Computed values

Q: What does PET-OMat-S (machine-learned potential) give for ScGaN$_2$ (scandium gallium nitride) [No. 156]?
A: The mean lattice thermal conductivity at 300 K is 45.95 W/(m K), the lattice thermal conductivity across the c axis at 300 K is 54.48 W/(m K), the lattice thermal conductivity along the c axis at 300 K is 28.90 W/(m K) and the mean lattice thermal conductivity at 300 K with a single isotope of each element is 47.60 W/(m K).

Q: What does DFT-PBEsol give for AlBP$_2$ [No. 115]?
A: The mean lattice thermal conductivity at 300 K is 89.21 W/(m K), the lattice thermal conductivity across the c axis at 300 K is 96.96 W/(m K), the lattice thermal conductivity along the c axis at 300 K is 73.71 W/(m K) and the mean lattice thermal conductivity at 300 K with a single isotope of each element is 90.47 W/(m K).

Q: What does PET-MAD-S 1.6 (machine-learned potential) give for CuPt-ordered InAlP2 [R3m]?
A: The mean lattice thermal conductivity at 300 K is 36.69 W/(m K), the lattice thermal conductivity across the c axis at 300 K is 41.42 W/(m K), the lattice thermal conductivity along the c axis at 300 K is 27.23 W/(m K) and the mean lattice thermal conductivity at 300 K with a single isotope of each element is 36.83 W/(m K).

Task: estimate the PET-OMAD-S (machine-learned potential) result for rutile-type silicon dioxide.
Answer: mean lattice thermal conductivity at 300 K 80.97 W/(m K), lattice thermal conductivity across the c axis at 300 K 64.65 W/(m K), lattice thermal conductivity along the c axis at 300 K 113.6 W/(m K) and mean lattice thermal conductivity at 300 K with a single isotope of each element 82.76 W/(m K)
Measurements on it find a thermal conductivity of 80 W/(m K) (single crystal, 295 K, time-domain thermoreflectance).

Q: What does PET-OMat-S+D3(BJ) (machine-learned potential) give for wurtzite magnesium selenide [No. 186] (ε$_{biax}$ = +1% in the (0001) plane)?
A: The mean lattice thermal conductivity at 300 K is 17.48 W/(m K), the lattice thermal conductivity across the c axis at 300 K is 16.50 W/(m K), the lattice thermal conductivity along the c axis at 300 K is 19.42 W/(m K) and the mean lattice thermal conductivity at 300 K with a single isotope of each element is 18.70 W/(m K).

Task: estimate the PET-OMAD-S (machine-learned potential) result for LiCuO2 [C2/m].
Answer: mean lattice thermal conductivity at 300 K 13.45 W/(m K) and mean lattice thermal conductivity at 300 K with a single isotope of each element 13.60 W/(m K)

Q: What does PET-OMat-S+D3(BJ) (machine-learned potential) give for InP (indium(III) phosphide) (ε$_{biax}$ = -1.5% in the (001) plane)?
A: The mean lattice thermal conductivity at 300 K is 64.01 W/(m K), the lattice thermal conductivity across the c axis at 300 K is 61.34 W/(m K), the lattice thermal conductivity along the c axis at 300 K is 69.34 W/(m K) and the mean lattice thermal conductivity at 300 K with a single isotope of each element is 64.63 W/(m K).
Experimentally, InP (F-43m) has a thermal conductivity of 0.68 W/(cm K), or 68 W/(m K) (300 K, n-type). Experimentally, unstrained InP (zincblende, F-43m) has a thermal conductivity of 0.7 W/(cm K), or 70 W/(m K) (300 K).

Q: What does PET-OMat-S (machine-learned potential) give for LiPN$_2$ [No. 122]?
A: The mean lattice thermal conductivity at 300 K is 34.00 W/(m K), the lattice thermal conductivity across the c axis at 300 K is 33.55 W/(m K), the lattice thermal conductivity along the c axis at 300 K is 34.90 W/(m K) and the mean lattice thermal conductivity at 300 K with a single isotope of each element is 35.38 W/(m K).